Compound, Symmetry, System, Functional, Remark, Result, measured
monoclinic PdGeO4, "C2/m, monoclinic", H at an interstitial site (H_i), DD-RSH-CAM, further charges may be stable, trap level Et − Ev (0/+) 2.49 eV; trap depth Ec − Et (0/+) 1.59 eV, -
monoclinic Zr5HfN6, "C2/m, monoclinic", -, r²SCAN, -, DOS at EF 0.31 per eV per atom, -
BaS(100) covered by PtF4(010), -, -, r2SCAN+rVV10 with HSE06 band edges, -, hole barrier from PtF4 into BaS -1.55 eV; electron barrier from BaS into PtF4 -1.31 eV, -
cubic La21Mn8C12Bi7, "Fm-3m, cubic", "(110)-oriented surface, terminated by 2 Bi over 2 La and 4 La", r²SCAN, -, surface formation energy 0.96 J m⁻², -
triclinic C3H10N10O2, "P-1, triclinic", -, HSE06, -, calculated min. direct gap 4.39 eV; calculated electronic band gap Eg with SOC included 4.39 eV, -
rhombohedral Y2AsO, "R-3m, rhombohedral", -, r²SCAN, -, electron occupation of the 4d subshell per yttrium atom 1.9; occupied Y 4d band center relative to the Fermi level -3.50 eV; electron occupation of the 4s subshell per arsenic atom 1.4; occupied As 4s band center relative to the Fermi level -11.32 eV; electron occupation of the 4p subshell per arsenic atom 3.9; occupied As 4p band center relative to the Fermi level -3.21 eV, -
tetragonal AlTa4Ge, "P4/mcc, tetragonal", -, r²SCAN, -, Al quadrupolar coupling magnitude 5.43 MHz; maximum aluminum nuclear quadrupole resonance (NQR) frequency 1.63 MHz; germanium electric field gradient (Vzz) 12.1 ×10²¹ V/m²; EFG asymmetry (Ge) 0.00; Ge quadrupolar coupling magnitude 57.3 MHz; maximum germanium nuclear quadrupole resonance (NQR) frequency 9.55 MHz, -
monoclinic Hg2AgBr5, "Cm, monoclinic", -, r2SCAN+rVV10, -, me* (12° from [001]) 0.33 m_e; conduction-band effective mass 12° off the bc-plane normal 0.40 m_e; effective electron mass in the b direction 0.45 m_e, -
Sr2MgMoO6, Fm-3m, -, r²SCAN, -, electron band mass 1.20 m_e, -
tetragonal Li5PO, "P4/mmm, tetragonal", -, PBEsol, -, lowest zone-center optical phonon frequency (negative if imaginary) 133.0 1/cm, -
InSb/Al0.125In0.875Sb heterojunction (substrate: InSb(001)), -, -, HSE06+SOC, -, electron barrier from InSb into Al0.125In0.875Sb 0.132 eV; hole barrier from InSb into Al0.125In0.875Sb 0.025 eV; calculated Eg(InSb) 0.077 eV; calculated Eg(In0.875Al0.125Sb) 0.234 eV, -
AlSb, P42/mnm, -, PET-OMAD-S (machine-learned potential), -, mean atomic volume 30.6 Å³/atom, AlSb (F-43m): volume = 28.86 Å³/atom (diffraction)
CdSnAs2(101) on a KHgF3(110) substrate, -, -, r2SCAN+rVV10, -, interface separation energy 1.25 J m⁻²; shortest distance across the interface 1.99 angstrom; interface dipole potential step ΔV -0.667 eV, -
tetragonal W3Ta2, "P4/mmm, tetragonal", -, r²SCAN, -, Bader partial charge averaged over Ta sites 0.70 e; Bader partial charge averaged over W sites -0.47 e, -
Sr4Pd4Si3, C2/c, -, r²SCAN, -, mean atomic volume 22.5 Å³/atom, -
monoclinic GeS (germanium(II) sulfide), "P21/m, monoclinic", "P-for-S substitution (P_S), under the most favorable growth conditions for the defect", r2SCAN+rVV10 with HSE06 band edges, "The perfect crystal gains by a distortion that a defect or a carrier set off in another calculation, so it is probably unstable at 0 K, and these numbers are for the undistorted form", formation energy at the VBM for charge state 0 0.60 eV; formation energy at the VBM for charge state -1 0.61 eV, -
triclinic Zr3Gd4O12, "P-1, triclinic", -, PBEsol, -, static relative permittivity 20.7, -
RhPd2Cu9, P4/mmm, -, r²SCAN, -, shear elastic modulus 50.4 GPa; Young's modulus 138 GPa; Poisson's ratio 0.37; ρ 9.98 g/cc; K 175 GPa; elastic anisotropy index Aᵁ 1.9, -
monoclinic Pm2CeRb3Se6, "C2/m, monoclinic", -, r2SCAN+rVV10, -, mean atomic volume 32.1 Å³/atom, -
triclinic C5H13KN2O9P2, "P-1, triclinic", -, r2SCAN+rVV10, -, elastic modulus c44 12.4 GPa; elastic modulus c55 11.5 GPa; elastic modulus c66 11.5 GPa; elastic modulus c14 -3.9 GPa; elastic modulus c15 -3.7 GPa; elastic modulus c16 0.5 GPa, -
monoclinic ordered ZnGeAs0.5P1.5, "C2, monoclinic", "(001)-oriented surface, terminated by a half-occupied layer of As over Zn", r²SCAN, -, outward relaxation of surface As atoms relative to the slab center -0.20 angstrom, -
HfNbN2, Pbcm, -, r²SCAN, -, hyperbolic bandwidth 0.61 eV; absorptive part ε2 of the interband dielectric function averaged from 800 to 2500 nm 15, -
rhombohedral AlBiF6, "R-3, rhombohedral", -, HSE06, -, high-frequency dielectric constant 2.35; RI 1.53; birefringence 0.007; reflectivity below the band gap 0.044; αe 8.19 Å³ per formula unit, -
tetragonal Bi5PtBa2, "I4mm, tetragonal", -, r2SCAN+rVV10, -, orbital-resolved DOS at EF for Ba 5d (eV⁻¹ per Ba atom) 0.25; orbital-resolved DOS at EF for Pt 5d (eV⁻¹ per Pt atom) 0.18; orbital-resolved DOS at EF for Bi 6s (eV⁻¹ per Bi atom) 0.028; orbital-resolved DOS at EF for Bi 6p (eV⁻¹ per Bi atom) 0.41, -
tetragonal ZnAu3La2Si4, "P-4m2, tetragonal", -, r²SCAN, -, imaginary dielectric function ε2 (interband only) at 0.5 eV 62; imaginary dielectric function ε2 (interband only) at 0.75 eV 47; imaginary dielectric function ε2 (interband only) at 1 eV 34; imaginary dielectric function ε2 (interband only) at 1.25 eV 22; imaginary dielectric function ε2 (interband only) at 1.5 eV 18; imaginary dielectric function ε2 (interband only) at 2 eV 20, -
tetragonal Pt9NiMn2, "P4/mmm, tetragonal", -, r²SCAN, -, average Bader volume per Mn atom 9.5 Å3; average Bader volume per Ni atom 10.0 Å3; average Bader volume per Pt atom 16.5 Å3, -
rhombohedral H4SnNBr3, "R3, rhombohedral", -, LAK, -, E_f -0.75 eV per atom, -
monoclinic ZrYN2, "C2/m, monoclinic", -, PBEsol, -, "near-Fermi-level density of states (DOS, window half-width ≈ 0.4 eV) 0.242 states/eV per atom; frequency of the highest optical mode at Γ in the computed cell 544.2 1/cm", -
orthorhombic ZnCs3I5, "Pnma, orthorhombic", -, r2SCAN+rVV10, -, hole effective mass along [001] 1.5 m_e; hole mass along the a-axis 5.2 m_e; hole effective mass along b 7.4 m_e, -
monoclinic CuNiS4, "C2/c, monoclinic", -, PBEsol+DMFT, -, largest lasting magnetic moment of any d shell in the paramagnetic regime 0.273 Bohr magnetons; maximum equal-time d-shell moment 1.084 Bohr magnetons; m*/m_band 1.313, -
wurtz-stannite CdCu2SiS4, -, "S monovacancy (V_S), at (0.22, 0.84, 0.87) on the 4b Wyckoff position", r2SCAN with HSE06 band edges, -, number of unpaired spins in charge state +2 0.00; number of unpaired spins in charge state 0 0.00; number of unpaired spins in charge state -1 1; number of unpaired spins in charge state -2 0.00, -
Ga2AlP3, Cm, at 3 GPa, WC, -, mean atomic volume 19.9 Å³/atom, -